{"formula": "monoclinic Co3Mo4NiRh8", "sg": "Cm, #8", "xc": "HSE", "calculated band gap [eV]": 0.0}
{"formula": "monoclinic KO4PuSr", "sg": "Cm, #8", "xc": "HSE", "calculated band gap [eV]": 2.8}
{"formula": "tetragonal HfIr4TiZn2", "sg": "I-4m2, #119", "xc": "GAM", "calculated band gap [eV]": 0.0}
{"formula": "triclinic AgAu3Hg4S4", "sg": "P-1, #2", "case": "+3% biaxial strain in the (100) plane", "xc": "HSE", "calculated band gap [eV]": 1.9}
{"formula": "hexagonal AlCoTa", "sg": "P-62m, #189", "xc": "GGA-PBEsol", "calculated band gap [eV]": 0.0}
{"formula": "monoclinic CoRh2Se4", "sg": "C2/m, #12", "case": "+3.6% shear strain between [001] and [010]", "xc": "PBEsol+DMFT", "calculated band gap [eV]": 0.0}
{"formula": "tetragonal CNTiV", "sg": "P4mm, #99", "xc": "SOGGA", "calculated band gap [eV]": 0.0}
{"formula": "orthorhombic LaMg2Sb2", "sg": "Cmcm, #63", "xc": "HSE", "calculated band gap [eV]": 0.0}
{"formula": "tetragonal Ba4MgSr3", "sg": "P4/mmm, #123", "xc": "r²SCAN", "calculated band gap [eV]": 0.0}
{"formula": "alpha-N", "sg": "Pa-3", "case": "at 1 GPa", "xc": "DFT-LDA", "calculated band gap [eV]": 6.5, "lab value": "N2 (Pa-3): optical gap = 8.5 eV (film, 6 K, VUV absorption)"}
{"formula": "LuCdPO", "sg": "R-3m", "xc": "HSE", "calculated band gap [eV]": 1.2}
{"formula": "C2F6S", "sg": "P21/m", "case": "at 1 GPa", "xc": "HSE06+D3(BJ)", "calculated band gap [eV]": 6.8}
{"formula": "monoclinic AlCrO6Y2", "sg": "P2_1/c, #14", "xc": "HSE", "calculated band gap [eV]": 5.1}
{"formula": "orthorhombic AsLaO2Ti", "sg": "Cmcm, #63", "xc": "HSE", "calculated band gap [eV]": 0.0}
{"formula": "BaAsO3", "sg": "Fm-3m", "xc": "HSE", "calculated band gap [eV]": 1.4}
{"formula": "orthorhombic CsCuNd2Se4", "sg": "Cmcm, #63", "xc": "HSE", "remark": "4f levels left out", "calculated band gap [eV]": 1.6}
{"formula": "CuAsSe4", "sg": "I41md", "xc": "r²SCAN", "calculated band gap [eV]": 0.0}
{"formula": "triclinic Br6CuI2Na", "sg": "P-1, #2", "xc": "HSE", "calculated band gap [eV]": 0.5}
{"formula": "In6W0.5Te0.5O12", "sg": "R-3, #148", "case": "disordered solid solution", "xc": "HSE", "calculated band gap [eV]": 3.2}
{"formula": "BCl3", "sg": "P63/m", "case": "at 3 GPa", "xc": "HSE06+D3", "calculated band gap [eV]": 5.7}
{"formula": "tetragonal Ag3Al2NiTi6", "sg": "I4mm, #107", "xc": "HSE", "calculated band gap [eV]": 0.0}
{"formula": "monoclinic BBiPbS4", "sg": "P2_1, #4", "xc": "HSE", "calculated band gap [eV]": 2.6}
{"formula": "rhombohedral Cs3F6Ga (11-20)", "sg": "R-3, #148", "case": "10.1 Å film", "xc": "GGA-PBEsol", "remark": "doubtful: the cells may differ in a second way, such as a distortion that only some of them made, so their differences needn't come from the stated change", "calculated band gap [eV]": 5.6}
{"formula": "tetragonal FeIrMoNi", "sg": "I-4m2, #119", "xc": "r²SCAN", "calculated band gap [eV]": 0.0}